Q: What does r²SCAN give for Ni₂HfSi₂ [I4/mmm]?
A: The thermal expansion at 300 K (a) is 13.4 ppm/K, the thermal expansion at 300 K (b) is 13.4 ppm/K and the thermal expansion at 300 K (c) is 0.2 ppm/K.

Task: estimate the r²SCAN+rVV10 result for chalcopyrite GaInSb₂.
Answer: thermal expansion at 300 K (a) 6.5 ppm/K, thermal expansion at 300 K (b) 6.5 ppm/K and thermal expansion at 300 K (c) 5.7 ppm/K

Task: estimate the r²SCAN result for Ti₂Si [I4/mcm].
Answer: thermal expansion at 300 K (a) 6.1 ppm/K, thermal expansion at 300 K (b) 6.1 ppm/K and thermal expansion at 300 K (c) 10.4 ppm/K

Q: What does r²SCAN+rVV10 give for CdHgTe₂ [P4̄m2]?
A: The thermal expansion at 300 K (a) is 3.4 ppm/K, the thermal expansion at 300 K (b) is 3.4 ppm/K and the thermal expansion at 300 K (c) is 5.1 ppm/K.

Q: What does r²SCAN give for VSe (vanadium monoselenide) [P6₃/mmc]?
A: The thermal expansion at 300 K (a) is 9.8 ppm/K, the thermal expansion at 300 K (b) is 9.8 ppm/K and the thermal expansion at 300 K (c) is 13.5 ppm/K.

Task: estimate the r²SCAN result for CuGe₂P₃ [Imm2].
Answer: thermal expansion at 300 K (a) 5.8 ppm/K, thermal expansion at 300 K (b) 7.0 ppm/K and thermal expansion at 300 K (c) 8.4 ppm/K
In the lab, CuGe2P3 (E1, F-43m) shows a linear thermal expansion coefficient of 8.21 10⁻⁶/K.

Q: What does r²SCAN give for γ′-AlCu₃?
A: The thermal expansion at 300 K (a) is 14.1 ppm/K, the thermal expansion at 300 K (b) is 17.2 ppm/K and the thermal expansion at 300 K (c) is 11.9 ppm/K.

Task: estimate the r²SCAN result for niobium tin carbide MAX phase.
Answer: thermal expansion at 300 K (a) 5.4 ppm/K, thermal expansion at 300 K (b) 5.4 ppm/K and thermal expansion at 300 K (c) 12.1 ppm/K
Experiment gives it a linear thermal expansion coefficient of 6.6 10⁻⁶/K (powder, in the basal plane, 298 to 1073 K, high-temperature X-ray diffraction) and a linear thermal expansion coefficient of 14.5 10⁻⁶/K (211 MAX phase, along c, high-temperature diffraction).

Task: estimate the r²SCAN+rVV10 result for r-BS [R-3m].
Answer: thermal expansion at 300 K (a) 4.7 ppm/K, thermal expansion at 300 K (b) 4.7 ppm/K and thermal expansion at 300 K (c) 8.8 ppm/K

Q: What does r²SCAN give for Sc2Al [P63/mmc]?
A: The thermal expansion at 300 K (a) is 9.1 ppm/K, the thermal expansion at 300 K (b) is 9.1 ppm/K and the thermal expansion at 300 K (c) is 13.7 ppm/K.